Calculations on Ag2PdO2 (silver palladium oxide) (Immm) (ε_biax = +2% in the (010) plane) with PET-MAD-S 1.6 (machine-learned potential) yield an average volume per atom of 14.0 Å³ per atom. Measurements on unstrained Ag2PdO2 (Immm) find a volume of 13.56 Å³/atom (diffraction).
With DFT-r2SCAN, we obtain for PrZr2F11 (Ibam) a bulk modulus B_0 of 88 GPa.
With r2SCAN+rVV10, we obtain for NbV3Te8 (niobium vanadium telluride) (Cm) an elastic constant C46 of 0.2 GPa.
With DFT-r2SCAN, we obtain for the Mg-W-Ir compound Mg3WIr4 (P4/mmm) a d_NN(Mg–Ir) of 2.65 angstrom and a d_NN(W–Ir) of 2.65 angstrom.
With r2SCAN+SOC, we obtain for Cs2VSe2S (C2/m) a valence-band spin splitting of 0.00 meV, a valence-band spin-splitting constant of 0.00 eV Å, a spin splitting of the conduction band of 0.00 meV and a conduction band spin splitting parameter α_c of 0.00 eV Å.
With DFT (LDA), we obtain for V(S)^{0} (next to 1 Bi and 2 Sb) in a sheet of Bi2Sb2S3Te3 (vs. pure elements, 20 atoms/cell) (remark: doubtful: it includes the strain energy of another functional's geometry) a defect formation enthalpy ΔH_f of 1.27 eV.
With DFT-HSE06, we obtain for Hg2PaBr4 (mercury protactinium bromide) (C2/m) a computed energy gap of 1.38 eV.
With DFT-PBEsol, we obtain for BaGa2PbO6 (barium gallium lead oxide) (R-3) (remark: without LO-TO splitting) a highest Γ-point phonon frequency of 543 cm^-1.
Calculations on the La-Rh-Pd compound La3RhPd (P2_1/c) with DFT-r2SCAN yield a free-carrier plasma frequency of 1.81 eV, a v_F,rms of 2.07 ×10⁵ m/s, a bulk resistivity × electron mean free path of 34.0 ×10⁻¹⁶ Ω m², a minimum plasma frequency of 1.68 eV, a largest principal plasma frequency of 1.98 eV and a ρ_0λ along the best axis of 28.6 ×10⁻¹⁶ Ω m².
Calculations on the Pd-In compound Pd7In (I4/mmm) (at 5 gigapascals) with DFT-PBEsol yield a computed energy gap of 0.00 eV.
With DFT-r2SCAN, we obtain for Cu2O2F (C2/c) an electric field gradient V_zz at Cu of -10.4 ×10²¹ V/m², an EFG asymmetry (Cu) of 0.28, a modulus of the copper nuclear quadrupole coupling e²Qq/h of 55.2 MHz, a highest nuclear quadrupole resonance frequency of copper of 28.0 MHz, an electric field gradient V_zz at O of -12.4 ×10²¹ V/m² and an EFG asymmetry (O) of 0.34.
Calculations on Pb on Bi's site in Bi4Se3S3 (Pmc21) (site 2a at 0 0.09 0, in the growth that favours it most) with r2SCAN+rVV10 with HSE06 band edges yield a formation energy (charge +1, Fermi level at VBM) of 0.41 eV and a formation energy (charge -1, Fermi level at VBM) of 0.98 eV.
Calculations on distrontium germanide (Sr2Ge) (Fm-3m) with DFT-r2SCAN yield an average on-site force constant of Sr of 53 N/m and an average on-site force constant of Ge of 60 N/m.
With DFT-r2SCAN, we obtain for the Ni-Ga-Al compound Ni9GaAl2 (P4/mmm) a worst-axis ρ_0λ of 14.1 ×10⁻¹⁶ Ω m² and a spin polarization P of the electric current of 4 %.
Calculations on marcasite-type OsP2 (Pnnm) with DFT-r2SCAN yield a Pugh's ratio B/G of 1.30, a longitudinal elastic wave velocity (v_l) of 6.92 km/s, a shear sound velocity of 4.26 km/s, a mean sound velocity v_m of 4.70 km/s, a Debye temperature θ_D of 571 K and a minimum lattice thermal conductivity κ_min of 1.4 W m-1 K-1.
With DFT-r2SCAN, we obtain for LaPt3S4 (lanthanum platinum sulfide) (Pm-3n) a modulus of rigidity of 40.6 GPa, an E of 110 GPa, a Poisson's ratio of 0.35, a density ρ of 9.27 g/cm3, a bulk modulus of 126 GPa and a universal anisotropy index A^U of 0.01.
With DFT-r2SCAN, we obtain for ZrCu2Zn (P63/mmc) an optical dielectric constant (real part, 633 nm) of 7.6 and an ε″(633 nm) of 15.
With r2SCAN+rVV10 with HSE06 band edges, we obtain for BaMoO4(001) [I4_1/a] on top of AlGaAs2(001) [P-4m2] [zincblende (100)] an E_v(BaMoO4) - E_v(AlGaAs2) of -4.35 eV and an E_c(BaMoO4) - E_c(AlGaAs2) of -0.573 eV.
With r2SCAN+SOC, we obtain for FeSbSe (P21/c) (remark: The undoped crystal's own electrons and holes change the coefficient by 10 μV/K or more up to 10¹⁹ per cm³ at 600 K and up to 10²⁰ at 900 K, and the second set's often at heavier doping and lower temperature too. Those values, of which some even have their sign reversed, hang on the gap, and on giving electrons and holes the same relaxation time. r2SCAN usually makes a gap too narrow) a Seebeck coefficient at zero doping and T = 600 K of -69 μV K⁻¹ and a Seebeck coefficient at zero doping and T = 900 K of -160 μV K⁻¹.
With HSE06+SOC, we obtain for MgHgSe2 (magnesium mercury selenide) (R3m) an intrinsic carrier conc. (T = 600 K) of 7.4e+14 cm^-3 and an intrinsic carrier conc. (T = 900 K) of 4.1e+16 cm^-3.
Calculations on Ba4Ga6O12S (I-43m) with DFT-PBEsol yield an E_f of -2.27 eV per atom.
Calculations on the Gd-Ir compound GdIr2 (Fd-3m) with DFT-r2SCAN (remark: metallic, and in good metals electrons carry most of the heat) yield a Pugh's ratio B/G of 2.36, a longitudinal elastic wave velocity (v_l) of 4.44 km/s, a shear sound velocity of 2.31 km/s, a mean sound velocity v_m of 2.58 km/s, a Debye temperature θ_D of 293 K and a minimum lattice thermal conductivity κ_min of 0.73 W m-1 K-1.
With DFT-r2SCAN, we obtain for Sr2Pd3Ga4Ge (strontium palladium gallium germanide) (P-4m2) an interband ε_2 at 3 eV of 6.5 and an interband ε_2 at 5 eV of 5.0.
Calculations on HgSnPo (P4/nmm) with r2SCAN+rVV10 yield a free-carrier plasma frequency of 1.87 eV, a v_F,rms of 6.50 ×10⁵ m/s, a bulk resistivity × electron mean free path of 97.2 ×10⁻¹⁶ Ω m², a minimum plasma frequency of 1.80 eV, a largest principal plasma frequency of 2.01 eV and a ρ_0λ along the best axis of 89.9 ×10⁻¹⁶ Ω m².
Calculations on Mn2CoSb (manganese cobalt antimonide) (Imm2) with DFT-r2SCAN (remark: metallic, and in good metals electrons carry most of the heat) yield a Pugh's ratio B/G of 1.77, a longitudinal elastic wave velocity (v_l) of 4.19 km/s, a shear sound velocity of 2.38 km/s, a mean sound velocity v_m of 2.65 km/s, a Debye temperature θ_D of 318 K and a minimum lattice thermal conductivity κ_min of 0.81 W m-1 K-1.
With GAM, we obtain for the (0001) surface of Au6Zn8Ga (R-3) (10.7 Å film) (remark: doubtful: it includes the strain energy of another functional's geometry) a γ_surf of 0.65 J m-2.
Calculations on NpOF4 (I4/m) with r2SCAN+rVV10 yield a m*_DOS (electrons) of 26 m0, a N_c at room temperature of 3.3e+21 cm^-3, a gap to the next-higher conduction band in the same spin channel of 0.00 eV and an energy separation to the next valence band of the same spin of 0.00 eV.
Calculations on Ba(OH)2·H2O (Pmc2_1) with r2SCAN and r2SCAN+rVV10 (remark: signs depend on the cell's orientation) yield an electronic term of the EO tensor element r42 of -0.43 pm/V, an electronic term of the EO tensor element r51 of -0.15 pm/V, an electronic term of the EO tensor element r23 of -0.41 pm/V, an electronic term of the EO tensor element r33 of -0.21 pm/V and an electronic term of the EO tensor element r13 of -0.14 pm/V.
With DFT-r2SCAN, we obtain for the Ni-Pt compound NiPt (R-3m) an average interband contribution to Im(ε) in the 800–2500 nm range of 45.
With r2SCAN+U, we obtain for Na2CaUCl8 (sodium calcium uranium chloride) (P2/m) a net magnetic moment μ of 0.17 Bohr magnetons per atom.
Calculations on the Sc-Hf-Bi compound ScHfBi (I4/mmm) with DFT-r2SCAN yield an unscreened Drude plasma frequency ħω_p of 3.51 eV, a smallest principal value of unscreened ħω_p of 2.79 eV, a lowest plasmon energy of 15.14 eV, a total solar absorptance of an opaque surface of 50 %, a visible transmittance T_vis at a film thickness of 10 nm of 39 % and an energy width ΔE of the hyperbolic window of 0.00 eV.
Calculations on the Mn-Zn-Ga compound MnZn2Ga (P4/mmm) with DFT-r2SCAN yield a modulus of rigidity of 55.5 GPa, an E of 138 GPa, a Poisson's ratio of 0.25, a density ρ of 7.59 g/cm3, a bulk modulus of 90.4 GPa and a universal anisotropy index A^U of 0.16.